HSE predicts that an Al atom occupying a Ge lattice site in lithium orthogermanate (Li4GeO4) (space group Cmcm) (remark: further charges may be stable) has a (0/-) defect level above the top of the valence band of 1.40 eV and a (0/-) defect level below the bottom of the conduction band of 4.80 eV.

r²SCAN gives La2Cu2O2SeS (space group P4mm) an enthalpy of formation of -2.24 eV per atom.

r2SCAN+U predicts that Mn3Co5O16 (space group Cm) has a mean Bader basin volume V_Bader of Co of 6.7 Å³, a mean Bader basin volume V_Bader of Mn of 6.6 Å³ and a mean Bader basin volume V_Bader of O of 11.1 Å³.

r²SCAN predicts that L12 CrPt3 (space group Pm-3m) (+2.25% biaxial strain in the (110) plane) has a volume per atom of 15.2 Å^3/atom. Experiment gives unstrained CrPt3 (Pm-3m) a volume of 14.52 Å³/atom (diffraction).

HSE gives ordered Cd0.4Mg0.6Te (space group I-4m2) a calculated direct band gap of 2.470 eV.

GGA-PBEsol gives CuCaAs (space group P63/mmc) a N(E) within ~0.2 eV of E_F of 0.140 states/eV per atom.

r²SCAN predicts that PtCo (space group P4/nmm) has a ρλ figure of merit along the worst transport axis of 14.0 ×10⁻¹⁶ Ω m² and a current spin polarization of 28 %.

r2SCAN+U predicts that MnCaSiO4 (space group Cmcm) has an energy separation to the next valence band of the same spin of 0.00 eV.

r²SCAN predicts that scandium selenite (Sc2(SeO3)3) (space group P63/m) (at a temperature of 300 K) has a median velocity of phonons carrying heat along the worst-conducting direction of 1.1 km s⁻¹.

DFT-LDA gives a neutral Ge vacancy defect (5-fold site) in Mg4BaGe3 (space group P4/mmm) (32-site supercell) a N(E) within ~0.4 eV of E_F of 0.190 states/eV per atom.

r²SCAN gives Rh2MgCa2 (space group P4/mbm) (remark: metallic, and in good metals electrons carry most of the heat) a Pugh's ratio B/G of 2.07, a compressional wave velocity of 4.68 km s⁻¹, a sound velocity v_T (shear mode) of 2.54 km s⁻¹, an average sound velocity of 2.83 km s⁻¹, a Θ_D of 305 K and a κ_min of 0.71 W/m·K.

r²SCAN gives Pt9RhV2 (space group P4/mmm) a V 3d orbital occupancy per atom of 3.7, a centroid of the occupied V 3d PDOS (E_F = 0) of -2.27 eV, a Rh 4d orbital occupancy per atom of 8.3, a centroid of the occupied Rh 4d PDOS (E_F = 0) of -2.25 eV, a Pt 5d orbital occupancy per atom of 8.9 and a centroid of the occupied Pt 5d PDOS (E_F = 0) of -3.84 eV.

vdW-DF-cx gives Ag3NO3Se (space group R3c) an effective mass of electrons of 0.51 mₑ.

r2SCAN with spin–orbit coupling gives CuIrS2 (space group P2/m) a valence-band spin splitting of 0.00 meV, a k-linear spin-splitting coefficient of the valence band of 0.00 eV Å, a spin-orbit-induced spin splitting in the conduction band of 0.00 meV and a CB spin-splitting coefficient α of 0.00 eV Å.

r2SCAN with HSE06 band edges predicts that F on O's site in Sr3B6O11F2 (space group P21) (site 2a at 0.31 0.02 0.69) has a (+/-) defect level above the top of the valence band of 5.02 eV and a (+/-) defect level below the bottom of the conduction band of 2.22 eV.

a hydrogen-like model (on r2SCAN's band mass) gives interstitial Li in MgBeSn2P4 (space group I-4) (remark: a hydrogen-like estimate) a donor ionization energy ΔE_D from the conduction band edge of 0.03 eV and a distance of the deepest charge transition level from the closer band edge of 0.03 eV.

r²SCAN predicts that WPtBaO6 (space group P312) has a m_e* in the ab plane of 2.2 mₑ and an electron effective mass along c of 34 mₑ.

a learned potential, on a structure that the potential relaxed and DFT didn't predicts that ReMo5Al4N12 (space group Amm2) has a volume after relaxation with a machine-learning interatomic potential instead of DFT of 9.55 Å^3/atom, an energy of formation ΔE_f from a machine-learned interatomic potential at the geometry optimized with that potential rather than DFT of -0.769 eV per atom and an energy relative to competing phases from a machine-learning potential, on a geometry optimized with the potential but not with DFT of 54 meV/atom.

r²SCAN gives AlNaSi3O8 (space group P-1) an Al 3p orbital occupancy per atom of 0.7, a centre of gravity of the occupied Al 3p states with respect to the top of the valence band of -3.36 eV, a Si 3p orbital occupancy per atom of 0.9, a centre of gravity of the occupied Si 3p states with respect to the top of the valence band of -4.47 eV, an O 2p orbital occupancy per atom of 5.2 and a centre of gravity of the occupied O 2p states with respect to the top of the valence band of -2.60 eV.

r2SCAN+rVV10 predicts that TiSeCl (space group P21/m) has a net magnetic moment μ of 0.00 μ_B/atom.

r2SCAN+rVV10 predicts that SnIn2Ni3 (space group P6/mmm) has an enthalpy of formation of -0.23 eV per atom.

r²SCAN predicts that chalcopyrite LiInTe2 (space group I-42d) has a high-frequency dielectric constant of 6.43.

r²SCAN gives ordered ScTe0.5S0.5 (space group R3m) an a-axis length of 3.814 Å, a unit-cell edge length c of 20.20 Å, a D_calc of 4.886 g/cm³, a mean nearest-neighbor separation of 2.679 Å, a minimum first-shell coordination distance d_min of Te of 2.950 Å and a maximum distance from Te to its first-shell neighbors of 2.982 Å.

r²SCAN gives Ti3Hf3Ge2Si (space group P-62m) a calculated band-gap energy of 0.00 eV.

r2SCAN shifted to the HSE06 gap predicts that Ga3Pb3Ge2SbO14 (space group P321) has a long-wavelength limit of the optical refractive index n_∞ of 1.99, a high-frequency dielectric constant of 3.95, a real refractive index (589 nm) of 2.04, a Δn(λ → ∞) of 0.002, a double refraction for 589 nm light of 0.001 and an Abbe value of 29.

r²SCAN predicts that In5CrCa (space group P4/mmm) has a Cr quadrupolar coupling constant C_Q (absolute value) of 2.42 MHz and a highest nuclear quadrupole resonance frequency of chromium of 1.21 MHz.

r2SCAN+rVV10 gives CuSbTe (space group Pnma) a C11 of 95.6 GPa, a C12 of 29.0 GPa, a C13 of 42.0 GPa, a C22 of 89.2 GPa, a C23 of 46.3 GPa and a C33 of 74.2 GPa.

HSE predicts that a Fe atom occupying a Ca lattice site in ordered Sr0.25Ca0.75O (space group Pm-3m) has a (2+/+) defect level above the top of the valence band of 0.28 eV, a (2+/+) defect level below the bottom of the conduction band of 4.75 eV, a (+/0) defect level above the top of the valence band of 2.25 eV, a (+/0) defect level below the bottom of the conduction band of 2.77 eV, a (0/-) defect level above the top of the valence band of 4.31 eV and a (0/-) defect level below the bottom of the conduction band of 0.71 eV.

r2SCAN+U shifted to the HSE06 gap gives Nb2Fe2BaO9 (space group Fmm2) a long-wavelength limit of the optical refractive index n_∞ of 2.16, a high-frequency dielectric constant of 4.68, a real refractive index (589 nm) of 2.27, a Δn(λ → ∞) of 0.073, a double refraction for 589 nm light of 0.107 and a photon energy at which the direct absorption coefficient reaches 1 μm⁻¹ of 3.14 eV.

r²SCAN gives AlZnPtPd (space group F-43m) a Drude plasma frequency of 8.09 eV, a Fermi velocity v_F (rms) of 10.1 ×10⁵ m/s and a ρ_0λ product of 7.79 ×10⁻¹⁶ Ω m².

r2SCAN+rVV10 predicts that Pt2Ba6Br3Cl (space group C2/m) has an enthalpy of formation of -1.65 eV per atom.

HSE predicts that a pair made of a substitutional Sn atom and interstitial Na in diamond cubic silicon has a binding energy E_b (Sn_Si^0 + Na_i^+ -> (Sn_Si-Na_i)^+, energy cost of separating the pair) of 0.11 eV.